LaYCr2O8 (I-4m2) | r2SCAN+U | opposite-spin valence band edge below the VBM: 2.18 eV | conduction band edge splitting ΔE_c between spin channels: 0.74 eV
kesterite CZTSe | DFT-HSE06 | calculated energy gap: 0.78 eV; vs observed: band gap = 1.0 eV
Al2B3N5 (Imm2), at 6 GPa | DFT-r2SCAN | lowest optical phonon frequency at Γ (imaginary shown as negative): 255.6 cm^-1 | mean phonon thermal conductivity κ_ph at a temperature of 300 K: 114.4 W/(m·K) | directionally averaged lattice thermal conductivity at room temperature without isotope scattering: 119.1 W/(m·K)
Ca3InSb3 (Pnma) | r2SCAN+rVV10 | calculated smallest valence-to-conduction band separation at the same k-point: 0.43 eV | calculated SOC-corrected band gap: 0.26 eV
GaAl5N4P2 (P3m1) | DFT-r2SCAN | lowest optical phonon frequency at Γ (imaginary shown as negative): 68.96 cm^-1
Sr3Pb(CO3)4 (R32) | r2SCAN shifted to the HSE06 gap | n_⊥c (λ = 589 nm): 1.75 | c-axis refractive index at 589 nm: 1.58
Be2GeSiAs4 (I-4) | DFT-r2SCAN | heat of formation: -0.28 eV/atom
V5Fe4Co (P4/mmm) | DFT-r2SCAN | Re(ε) at 633 nm: 6.0 | imaginary dielectric function ε_2(633 nm): 20
Y3CuIn3Ge2 (P-62m) | DFT-r2SCAN | mean Bader basin volume V_Bader of Y: 16.9 Å³ | mean Bader basin volume V_Bader of Cu: 17.7 Å³ | mean Bader basin volume V_Bader of In: 24.4 Å³ | mean Bader basin volume V_Bader of Ge: 28.3 Å³
Li3PaV2S6 (C2/m) | DFT-r2SCAN | spacing between the uppermost valence band and the next one of like spin: 0.00 eV
V2F7 (Imma), start: r²SCAN | spin-polarised G0W0 from r2SCAN (with r2SCAN+U's spin-orbit coupling added) | CBM exchange splitting Δ_ex (G₀W₀/r²SCAN + SOC): 0.22 eV | position of the lowest empty d state relative to the CBM from r²SCAN-based G₀W₀ with spin-orbit coupling: 0.00 eV
tricobalt carbide (Co3C) (Pnma) | DFT-r2SCAN | cell volume per atom: 9.0 Å³ per atom